We ran DFT-PBEsol on B1 niobium carbide (at 10 GPa) and found that its lattice parameter a is 4.406 Å, its density is 8.145 g cm⁻³, its mean nearest-neighbour distance is 2.203 Å, its shortest bond length from Nb to its first coordination sphere is 2.203 Å, its longest center-to-vertex distance in the Nb coordination polyhedron is 2.203 Å and its relative change in volume ΔV/V0 is -2.899 %. In experiments on NbC (Fm-3m) at ambient pressure, the density is 7.78 g/cm³ (theoretical density). In experiments on NbC (fcc, Fm-3m) at ambient pressure, a = 4.5 Å.
We ran DFT-PBEsol on HfPdSi (space group F-43m) and found that its lattice parameter a is 5.999 Å, its density is 9.631 g cm⁻³ and its mean nearest-neighbour distance is 2.598 Å.
We ran DFT-PBEsol on HT-lithium cobalt oxide (+0.75% (0001) biaxial strain) and found that its lattice parameter a is 2.836 Å, its lattice constant c is 13.73 Å, its density is 5.098 g cm⁻³, its mean nearest-neighbour distance is 1.958 Å, its shortest bond length from Co to its first coordination sphere is 1.913 Å and its longest center-to-vertex distance in the Co coordination polyhedron is 1.913 Å. In the lab, unstrained LiCoO2 (R-3m) shows a = 2.816, c = 14.016 Å (powder, cathode from discharged cell, before storage, X-ray diffraction) and a density of 5.1 g/cm³.
When Cd4Zn2S3Se3 (space group #156) is calculated with DFT-PBEsol, the lattice parameter a is 4.091 Å and the lattice constant c is 20.31 Å.
We ran PBE+D3(BJ) on SnGeSe4 (space group #10) (+1.5% equibiaxial strain in (100) ∥ hexagonal {0001}) and found that its lattice parameter a is 5.779 Å, its b lattice parameter is 3.778 Å and its lattice constant c is 6.564 Å.
When scandium gallium aluminum nitride (ScGaAl2N4) (space group #99) is calculated with DFT-PBEsol, the lattice parameter a is 3.002 Å, the lattice constant c is 8.359 Å, the density is 4.952 g cm⁻³ and the mean nearest-neighbour distance is 2.012 Å.
When rock-salt strontium telluride (space group #225) (+3.6% (111) biaxial strain) is calculated with DFT-PBEsol, the lattice parameter a is 6.693 Å, the density is 4.783 g cm⁻³, the mean nearest-neighbour distance is 3.347 Å, the shortest bond length from Sr to its first coordination sphere is 3.347 Å, the longest center-to-vertex distance in the Sr coordination polyhedron is 3.347 Å and the strain component in the direction normal to (111) is -3.423 %. Experiment gives unstrained SrTe (cF8, Fm-3m) a = 6.66 Å. Experiment gives unstrained SrTe (rock-salt, Fm-3m) a density of 4.83 g/cm³.
When argutite (germanium dioxide) (+1.5% (001) biaxial strain) is calculated with DFT-PBEsol, the lattice parameter a is 4.497 Å, the lattice constant c is 2.860 Å, the density is 6.008 g cm⁻³, the mean nearest-neighbour distance is 1.882 Å, the shortest bond length from Ge to its first coordination sphere is 1.882 Å and the longest center-to-vertex distance in the Ge coordination polyhedron is 1.956 Å. In the lab, unstrained GeO2 (tetragonal, P42/mnm) shows a = 4.4, c = 2.9 Å. In the lab, unstrained GeO2 (α, tetragonal, P42/mnm) shows a density of 6.239 g/cm³ (293 K).
We ran DFT-PBEsol on B2 TiRu (space group #221) (at 9 GPa) and found that its lattice parameter a is 3.008 Å, its density is 9.083 g cm⁻³, its mean nearest-neighbour distance is 2.605 Å, its shortest bond length from Ti to its first coordination sphere is 2.605 Å, its longest center-to-vertex distance in the Ti coordination polyhedron is 2.605 Å and its relative change in volume ΔV/V0 is -3.490 %. Experimentally, TiRu (B2, Pm-3m) at ambient pressure has a = 3.067 Å.
We ran DFT-PBEsol on cubic BAs (space group F-43m) and found that its lattice parameter a is 4.781 Å, its density is 5.212 g cm⁻³, its mean nearest-neighbour distance is 2.070 Å, its shortest bond length from B to its first coordination sphere is 2.070 Å and its longest center-to-vertex distance in the B coordination polyhedron is 2.070 Å. In the lab, BAs (F-43m) shows a = 4.777 Å and a density of 5.22 g/cm³ (zincblende, 300 K).
We ran DFT-PBEsol on InF3 (space group R-3c) (remark: doubtful) and found that its lattice parameter a is 5.345 Å and its lattice constant c is 14.56 Å. When it is measured, a = 5.41, c = 14.377 Å (diffraction).
When indium aluminum nitride (InAlN2) (space group #160) (-0.5% (0001) biaxial strain) is calculated with DFT-PBEsol, the lattice parameter a is 3.282 Å, the lattice constant c is 16.42 Å, the density is 5.526 g cm⁻³, the mean nearest-neighbour distance is 1.947 Å, the shortest bond length from Al to its first coordination sphere is 1.861 Å and the longest center-to-vertex distance in the Al coordination polyhedron is 1.975 Å.
We ran DFT-PBEsol on alpha-alane (aluminum hydride) (at 10 GPa) and found that its lattice parameter a is 4.052 Å, its lattice constant c is 11.35 Å, its density is 1.853 g cm⁻³, its mean nearest-neighbour distance is 1.689 Å, its shortest bond length from H to its first coordination sphere is 1.689 Å and its longest center-to-vertex distance in the H coordination polyhedron is 1.689 Å. In the lab, AlH3 (α, R-3c) at ambient pressure shows a = 4.449, c = 11.804 Å and a density of 1.477 g/cm³.
When hafnium tungsten nitride (HfWN2) (space group #187) (+1.2% (0001) biaxial strain) is calculated with DFT-PBE, the lattice parameter a is 3.001 Å, the lattice constant c is 5.688 Å, the density is 14.61 g cm⁻³, the mean nearest-neighbour distance is 2.204 Å, the shortest bond length from W to its first coordination sphere is 2.165 Å and the longest center-to-vertex distance in the W coordination polyhedron is 2.165 Å.
When Ga3As2Sb (space group I-4m2) is calculated with DFT-PBEsol, the lattice parameter a is 4.115 Å, the lattice constant c is 17.41 Å, the density is 5.414 g cm⁻³, the mean nearest-neighbour distance is 2.499 Å and the closest atom–atom distance is 2.478 Å.
When hafnium zirconium tantalum selenide (HfZr2TaSe8) (space group #10) (ε_[001] = -1.2%, uniaxial) is calculated with PBE+D3(BJ), the lattice parameter a is 6.332 Å, the b lattice parameter is 3.648 Å, the lattice constant c is 11.97 Å, the density is 7.048 g cm⁻³, the mean nearest-neighbour distance is 2.646 Å and the shortest bond length from Se to its first coordination sphere is 2.611 Å.